Computed values

- Zn4MoV in F-43m: DFT-r2SCAN log-log slope of magnetic moment versus volume 2.97, modulus of hydrostatic compression 128 GPa
- wurtzite zinc monoxide, manganese in an interstitial position (Mn_i): r2SCAN with HSE06 band edges (remark: further charges may be stable) full width at half maximum of the emission band at 300 K for electron capture at charge +3 0.64 eV
- Rh7Fe in Fm-3m: DFT-r2SCAN unscreened Drude ħω_p 6.36 eV, lowest principal unscreened plasma frequency 6.06 eV, lowest plasmon energy 9.07 eV, plasmonic quality factor −ε1/ε2 at 633 nm 1.0, solar-weighted absorptance of an optically thick sample 19 %, daylight transmittance of a 10 nm film 11 %
- MnNi4Pt in F-43m: DFT-r2SCAN magnetic moment 1.12 Bohr magnetons per atom
- C16H13BrO2 in P2_1: r2SCAN+rVV10 shifted to the HSE06 gap theoretical absorption onset energy minus bandgap 0.10 eV, threshold energy for direct absorption of 10 per micrometer 3.46 eV, coefficient of direct absorption for 589 nm light 0.00 per μm, photovoltaic efficiency limit of a 0.5 μm film from direct optical transitions 1.4 %
- Ga2FeTa3Hf3 in P-62m: DFT-r2SCAN volume 17.7 Å^3/atom
- Mg2Sr2Sb3 in C2/m: r2SCAN+rVV10 shifted to the HSE06 gap n (λ = 589 nm, E at 60° to a) 3.52, refractive index along the b axis at 589 nm 3.44, RI at 589 nm (24° from the c axis) 3.49
- GaZnNb in P4/nmm: DFT-r2SCAN interband contribution to ε2 at 0.5 eV 46, interband contribution to ε2 at 0.75 eV 36, interband contribution to ε2 at 1 eV 36, interband contribution to ε2 at 1.25 eV 29, interband contribution to ε2 at 1.5 eV 26, interband contribution to ε2 at 2 eV 21
- Ga2SSe2 in Cm, (010) surface, 11.3 Å film: optPBE-vdW surface electron affinity 4.36 eV
- RuAg2CaF8 in P2/m: DFT-r2SCAN average Bader volume of Ag 19.6 Å³, average Bader volume of Ca 12.4 Å³, average Bader volume of Ru 10.8 Å³, average Bader volume of F 13.7 Å³
- GaMgLa in Pnma: DFT-r2SCAN R(450 nm) 59 %, R(550 nm) 58 %, R(633 nm) 55 %, R(650 nm) 55 %
- CaRbSb in P4/nmm: r2SCAN+rVV10 average Rb Bader charge 0.74 e, average Ca Bader charge 1.36 e, average Sb Bader charge -2.10 e
- KGd(SO4)2·H2O in P2_1/c: DFT-r2SCAN magnetic moment 0.47 Bohr magnetons per atom
- half-Heusler CoZrSb: r2SCAN0 Debye characteristic temperature 428 K; vs experimental value: Debye temperature 392 K (polycrystal, from elastic constants, from speeds of sound)
- Yb3Si5 on InAlAs2(001): r2SCAN with HSE06 band edges (remark: this method failed a lab check: a barrier's change between two contacts on one III–V crystal; this method failed a lab check: a barrier's change between two nitrides or other such compounds on Si or Ge) electron barrier height 0.28 eV, hole barrier height 1.08 eV
- ilmenite-type calcium metastannate, -1% uniaxial strain along [11-20]: MACE-MPA-0 (machine-learned potential) strain-induced change in total energy 0.681 meV atom⁻¹, applied uniaxial stress (σ > 0 for tension) -1.558 GPa